1. CuS [Fm-3m]: PBEsol density 5.717 g/cm³, mean distance to the nearest neighbour 2.403 Å, lattice constant a 4.807 Å, mean distance from the Cu site to its 6 nearest neighbours 2.403 Å [expt.: CuS (covellite, P63/mmc): density = 4.6 g/cm³]
2. C8H16O5Sn [#15]: r2SCAN+rVV10 shear modulus 8.3 GPa, Young's modulus 22.0 GPa, Poisson ratio 0.33, density 1.93 g/cm³, hydrostatic bulk modulus 18.0 GPa, universal anisotropy index 7.1
3. Sc3 Sn2 Y2 [#12]: r2SCAN formation energy -0.57 eV per atom
4. Cu5 Ni1 Pt2 [#139]: PBEsol bulk modulus 207 GPa
5. Pt2 S1 Se5 Ta1 [#156]: rVV10 (remark: without LO-TO splitting) highest zone-center phonon frequency 301 cm⁻¹
6. ruthenium(VIII) oxide (RuO4) [#15]: r2SCAN+rVV10 volume 14.4 Å³ per atom
7. (0001) Bi2 Ga1 Ni1 O6 surface [#146], outermost layer Bi, subsurface 3 O, from the bulk band edges: r2SCAN surface electron affinity 4.00 eV
8. Mg2Ni3Ge [R-3m]: r2SCAN plasma frequency 3.88 eV, rms Fermi velocity 4.54 ×10⁵ m/s, resistivity times mean free path 16.2 ×10⁻¹⁶ Ω m², lowest plasma frequency 2.88 eV, highest plasma frequency 5.36 eV, resistivity times mean free path along best axis 9.41 ×10⁻¹⁶ Ω m²
9. molybdenum(IV) telluride (MoTe2) [#187]: HSE06 electronic permittivity 12.5, refractive index 3.54, birefringence 1.801, reflectance below the gap 0.313, electronic polarisability 16.1 Å³ per formula unit [expt.: MoTe2 (2H, P63/mmc): electronic permittivity = 8.4 (along c, 77 K, derived from reflectance at 1.6 um, liquid-nitrogen temperature), refractive index = 4.84 (at 1550 nm, in the basal plane, spectroscopic ellipsometry); MoTe2 (P63/mmc): size of the birefringence = 1.54 (roughly, negative, for light of 1,550 nm, by spectroscopic ellipsometry, on exfoliated multilayer flakes)]
10. Cl7 K1 Rb2 Sn2 [#12]: HSE06 theoretical least direct gap 3.49 eV, theoretical band gap with spin-orbit coupling 3.30 eV, theoretical least direct gap with spin-orbit coupling 3.35 eV
11. In1 N6 Sc2 Y3 [#164]: GAM mean electron effective mass 0.33 electron masses
12. beta-SeO2 [Pmc21], Fe substituting for Se (site 1 of 2), 12.5% Fe: EV93 net spin moment of the cell 3.999 μB, largest spin moment on one atom 3.336 μB
13. Ag1 Ga3 [#25]: r2SCAN mean Bader basin volume (Ag) 18.9 Å³, mean Bader basin volume (Ga) 17.6 Å³
14. Al3 Au2 Pt1 Zr3 [#189]: r2SCAN shear modulus 75.8 GPa, Young's modulus 195 GPa, Poisson ratio 0.29, density 9.55 g/cm³, hydrostatic bulk modulus 152 GPa, universal anisotropy index 0.33
15. monolayer ZrS3 on TiTe2: r2SCAN+rVV10 unrelaxed work of separation 0.272 J/m², spacing 3.538 Å, work function of the contact 4.909 eV, change of vacuum level on adding the sheet 0.010 eV
16. SrNbSbO6 [Cm]: MACE-MPA-0+D3(BJ) (machine-learned potential) lowest optical phonon at the zone centre (negative if imaginary) 97.91 cm⁻¹
17. Al substituting for Ge at the interface between GeO2 and the Ge(001) substrate, 1.55×10¹⁴/cm²: r2SCAN (remark: a nearly equal site gives another shift; a lone dopant may differ; an idealized interface; this method failed its lab check) segregation energy (from the interior of Ge) -2.78 eV
18. Bi1 O4 Pb2 Rb1 [#5]: r2SCAN volume 21.0 Å³ per atom
19. Fe2 In1 O6 Sn1 [#1], 300 K: r2SCAN+U frequency below which heat is carried in 100 nm grains (50%) 83 cm-1, frequency below which heat is carried in 100 nm grains (90%) 214 cm-1
20. CsMg3ZnPAs2 [Pmm2], -1.5% biaxial strain in the (010) plane: PBEsol onset of strong absorption (10 per μm) 2.305 eV, reflectance at 589 nm 33.24 %, refractive index at 589 nm 3.688, extinction coefficient at 589 nm 0.344, refractive index at 193 nm 0.972, extinction coefficient at 193 nm 1.965
21. Br1 C6 Cl2 N3 O6 [#5], at p = 1.5 GPa: r2SCAN+D3(BJ) density 2.208 g/cm³, mean distance to the nearest neighbour 1.364 Å, mean distance from the Br site to its first shell of neighbours 1.864 Å
22. Tl3Nd2PmSe6 [C2/m]: r2SCAN+rVV10 electron mass (along a) 0.50 m_e, electron mass (along b) 0.50 m_e, electron mass (normal to the ab plane) 4.5 m_e
23. Zr8Pt3Ag [P4/mmm]: r2SCAN permittivity at 633 nm (ε1) -3.8, permittivity at 633 nm (ε2) 29
24. Ni12 Si1 Sn3 [#123]: r2SCAN net spin moment (with spin-orbit coupling) 0.58 μB per formula unit